First-principles data

When C2H2N6O4 (P21/c) at ambient pressure is measured, the volume is 11.47 Å³/atom (293 K, diffraction).
Task: estimate the rVV10 result for C<sub>2</sub>H<sub>2</sub>N<sub>6</sub>O<sub>4</sub> [P2<sub>1</sub>/c, no. 14] (4 GPa).
Answer: atomic volume 9.4 Å3/atom

Task: estimate the DFT (r2SCAN) result for a random alloy of Ir0.254Al0.746 [Fm-3m].
Answer: atomic volume 14.8 Å3/atom

When NaMnAs (P4/nmm) is measured, the volume is 20.87 Å³/atom (diffraction).
Task: estimate the DFT (r2SCAN) result for NaMnAs [P4/nmm].
Answer: atomic volume 20.4 Å3/atom

Task: estimate the DFT-PBEsol result for Hg<sub>5</sub>SeTe<sub>4</sub> [R3m, no. 160].
Answer: atomic volume 33.3 Å3/atom